Computed values

| compound | symmetry | case | theory | remark | result | expt. |
|---|---|---|---|---|---|---|
| ferrous orthosilicate olivine | - | - | r2SCAN+U | - | constant-volume specific heat capacity at 298 K 0.617 J/g·K | - |
| YZnSbO | P4/nmm, #129 | - | r²SCAN | - | 298 K rms displacement ⟨u_c²⟩^(1/2) of yttrium atoms 0.093 Å; 298 K rms displacement ⟨u_⊥c²⟩^(1/2) of yttrium atoms 0.083 Å; 298 K rms displacement ⟨u_c²⟩^(1/2) of zinc atoms 0.144 Å; 298 K rms displacement ⟨u_⊥c²⟩^(1/2) of zinc atoms 0.123 Å; 298 K rms displacement ⟨u_c²⟩^(1/2) of antimony atoms 0.107 Å; 298 K rms displacement ⟨u_⊥c²⟩^(1/2) of antimony atoms 0.120 Å | - |
| hcp aluminium | - | -0.8% uniaxial strain along [0001] | vdW-DF3-opt1 | - | average volume per atom 16 A^3/atom | unstrained Al (Fm-3m): volume 16.60 Å³/atom (diffraction) |
| CaLuO(BO3) | Pnma | at 600 K | r²SCAN | - | third-order anharmonic force in classically sampled thermal configurations as a percent of the harmonic force 19; percent of heat-carrying phonon scattering due to four-phonon processes 18; percentage contribution of tunneling to thermal conductivity 30 | - |
| TaN(10-10) [P-62m]/Cu(111) [Fm-3m] interface, fit 2 | - | - | r2SCAN+rVV10 | - | work of separation (WoS) 3.11 J/m^2; shortest interatomic distance across the interface 2.12 Å; work function difference (TaN minus Cu) -0.397 eV | - |
| Zr2Te3SeCl4 | Cm, #8 | +3% shear strain between [100] and [010] | PET-MAD-S 1.6 (machine-learned potential) | - | lowest ω_opt(Γ) (< 0 if imaginary) 43.21 cm-1 | - |
| B1 lead sulphide | - | (100) facet, atoms: as cut | r2SCAN+rVV10 | - | surface semilocal IP 4.18 eV; surface EA (semi-local DFT) 3.74 eV | PbS (Fm-3m): surface ionisation energy 5 eV (photoemission threshold), surface electron affinity 4.6 eV (300 K) |
| Ag3Au2Ga3 | Cmcm, #63 | - | r²SCAN | - | worst-axis ρ_0λ 16.8 ×10⁻¹⁶ Ω m² | - |
| ZnCrF5 | P21/c | - | r2SCAN+U | - | density-of-states mass of conduction electrons 4.9 m_0; effective density of states in the conduction band at 300 K 2.8e+20 per cm³; separation between the lowest conduction band and the next one of the same spin 0.00 eV; opposite-spin CB edge relative to the overall CB minimum 1.11 eV; m_h* 16 m_0; hole density-of-states effective mass 11 m_0 | - |
| K3Sm(PO4)2 | P2_1/m, #11 | oxygen-site vacancy, site 2e at 0.94 0.25 0.9 | r2SCAN with HSE06 band edges | further charges may be stable; By its imaginary polar vibration the perfect crystal would distort at 0 K, and these numbers are for the undistorted form | luminescence band width at 300 K for capture of an electron by the defect with charge +1 0.93 eV | - |
| Y2Ru2Zn | C2/c, #15 | - | r²SCAN | - | local magnetic moment on Ru 0.34 μ_B | - |
| Ti2CoCuAl4 | R-3m, #166 | - | EAM (force field) | - | lowest ω_opt(Γ) (< 0 if imaginary) 41.41 cm-1 | - |
| BaB2Se4 | Cccm | interstitial Ba, in the growth that favours it most | r2SCAN+rVV10 with HSE06 band edges | further charges may be stable | E_f(q = +2, E_F = E_VBM) 1.06 eV; E_f(q = +1, E_F = E_VBM) 2.66 eV | - |
| ZnTi(SO4)3 | R3c, #161 | conduction electrons | r2SCAN + SOC | The electrons are so heavy that they may hop rather than move in bands, which the calculation assumes | thermoelectric power (TEP) at 300 K with doping of 1e+18 per cubic centimetre -731 μV/K; thermoelectric power (TEP) at 300 K with doping of 1e+19 per cubic centimetre -533 μV/K; thermoelectric power (TEP) at 300 K with doping of 1e+20 per cubic centimetre -334 μV/K; thermoelectric power (TEP) at 300 K with doping of 1e+21 per cubic centimetre -135 μV/K | - |
| manganese sulphate (MnSO4) | Pmn2_1, #31 | at 600 K | r2SCAN+U | - | lattice thermal conductivity κ_L in the a direction 1.7 W/m·K; LTC along the b-axis 1.5 W/m·K; lattice thermal conductivity κ_l in the c direction 1.7 W/m·K | - |
| ilmenite-type cobalt metatitanate | - | - | HSE06 | - | average volume per atom 10 A^3/atom | volume 10.31 Å³/atom (diffraction) |
| P63/mmc MoS2(0001) on P42/ncm AuBr(001) | - | - | r2SCAN+rVV10 | - | work of separation (WoS) 0.24 J/m^2; shortest interatomic distance across the interface 3.31 Å; interface dipole Δ 0.06 eV | - |
| Ni3Sn-type lanthanum trialuminide | - | (10-10) facet, top layer La, then Al | r²SCAN | - | average surface stress (f_xx + f_yy)/2 (positive in tension) 0.3 N/m | - |
| Gd6NiCl10 | P-1, #2 | - | r2SCAN+rVV10 | - | Bader volume averaged over Gd sites 18.4 Å³; Bader volume averaged over Ni sites 28.3 Å³; Bader volume averaged over Cl sites 32.2 Å³ | - |
| R-3m Bi3Se4(0001) on Fm-3m TaN(100) | - | - | r2SCAN+rVV10 | - | work of separation (WoS) 1.81 J/m^2; shortest interatomic distance across the interface 2.65 Å; work function difference (Bi3Se4 minus TaN) 1.59 eV | - |
| Sr2IrSn8 | P4/mmm, #123 | - | r²SCAN | - | worst-axis ρ_0λ 47.8 ×10⁻¹⁶ Ω m² | - |
| Na2PdH2 | I4/mmm | - | HSE06 + SOC | - | intrinsic thermopower at 300 K with a scattering rate proportional to the density of states -9 μV/K; intrinsic thermopower at 600 K with a scattering rate proportional to the density of states -20 μV/K; intrinsic thermopower at 900 K with a scattering rate proportional to the density of states -26 μV/K | - |
| lutetium vanadate (LuVO4) | Cmcm, #63 | - | PBEsol | - | lowest ω_opt(Γ) (< 0 if imaginary) 67.13 cm-1; ⟨ε_∞⟩ 4.070; n_avg (long-wavelength limit, mean over directions) 2.018 | - |
| TlSc5S6 | P-3m1, #164 | - | r²SCAN | - | heat of formation -1.9 eV atom⁻¹ | - |